Calculations on orthorhombic Ru2CuAl3 in Cmmm with PET-OMat-S (machine-learned potential) (remark: without LO-TO splitting) yield a highest zone-center phonon frequency of 381 cm⁻¹. Calculations on tetragonal Ga2CS in I-42d with r2SCAN (remark: without LO-TO splitting) yield a highest zone-center phonon frequency of 704 cm⁻¹. With PBEsol, we obtain for monoclinic NaSr2LaSe4 in P2/m ((001)-plane biaxial strain: -1.5%) (remark: without LO-TO splitting) a highest zone-center phonon frequency of 183 cm⁻¹. Calculations on NaTl2AlF6 in Fm-3m with PBEsol (remark: without LO-TO splitting) yield a highest zone-center phonon frequency of 542 cm⁻¹. Calculations on monoclinic LaBi3Cr4O12 in Pm with r2SCAN+U (remark: has imaginary modes; without LO-TO splitting) yield a highest zone-center phonon frequency of 687 cm⁻¹. Calculations on triclinic CuAgSe4O10 in P-1 with rVV10 (remark: without LO-TO splitting) yield a highest zone-center phonon frequency of 758 cm⁻¹. Calculations on Ge2BiSbTe5 in R3m with r2SCAN+rVV10 (remark: without LO-TO splitting) yield a highest zone-center phonon frequency of 187 cm⁻¹. With PET-OMat-S (machine-learned potential), we obtain for MnRuCo3Ni3 in Amm2 (remark: without LO-TO splitting) a highest zone-center phonon frequency of 267 cm⁻¹. With AM05, we obtain for monoclinic PbCl2 (lead dichloride) in P2_1/m ((100)-plane biaxial strain: +1.5%) (remark: without LO-TO splitting) a highest zone-center phonon frequency of 188 cm⁻¹. Calculations on triclinic CoTi(PO4)2 in P-1 with r2SCAN+U (remark: without LO-TO splitting) yield a highest zone-center phonon frequency of 1262 cm⁻¹. With PBEsol, we obtain for Cs2AuI in R3m (remark: without LO-TO splitting) a highest zone-center phonon frequency of 68 cm⁻¹. Calculations on CaPtAl2 in R3m with PET-MAD-S 1.6 (machine-learned potential) (remark: without LO-TO splitting) yield a highest zone-center phonon frequency of 358 cm⁻¹. Calculations on rhombohedral SnSbAsSe in R3m with r2SCAN+rVV10 (remark: has imaginary modes; without LO-TO splitting) yield a highest zone-center phonon frequency of 255 cm⁻¹. Calculations on AlB2-type niobium diboride (strained +2.4% in shear between [11-20] and [0001]) with HSE06 (remark: without LO-TO splitting) yield a highest zone-center phonon frequency of 820 cm⁻¹. With PBEsol, we obtain for orthorhombic Na2SnI4 in Cmmm (remark: without LO-TO splitting) a highest zone-center phonon frequency of 164 cm⁻¹. With r2SCAN, we obtain for hexagonal BaRh3B2 in P6/mmm ((0001)-plane biaxial strain: -1%) (remark: without LO-TO splitting) a highest zone-center phonon frequency of 547 cm⁻¹. Calculations on CaCuN in P42/mmc with PBEsol (remark: without LO-TO splitting) yield a highest zone-center phonon frequency of 746 cm⁻¹. With PBEsol, we obtain for WNi in P4/mmm (remark: without LO-TO splitting) a highest zone-center phonon frequency of 226 cm⁻¹. Calculations on orthorhombic TlTaWO6 in Ima2 with r2SCAN (remark: without LO-TO splitting) yield a highest zone-center phonon frequency of 978 cm⁻¹. Calculations on half-Heusler ZrIrSb with PET-OMat-S+D3(BJ) (machine-learned potential) (remark: without LO-TO splitting) yield a highest zone-center phonon frequency of 207 cm⁻¹. With PBEsol, we obtain for tetragonal In2PAs in P-4m2 (remark: without LO-TO splitting) a highest zone-center phonon frequency of 310 cm⁻¹. With HSE06, we obtain for TiO2 in P-31m (remark: without LO-TO splitting) a highest zone-center phonon frequency of 810 cm⁻¹. In experiments on TiO2 (rutile, P42/mnm), the highest zone-centre phonon is 826 cm⁻¹ (Raman). Calculations on double perovskite MgLa2GeO6 (under an applied pressure of 5 GPa) with PBEsol (remark: without LO-TO splitting) yield a highest zone-center phonon frequency of 739 cm⁻¹. With PET-MAD-S 1.6 (machine-learned potential), we obtain for trigonal CdBeSSe in P3m1 (remark: without LO-TO splitting) a highest zone-center phonon frequency of 632 cm⁻¹.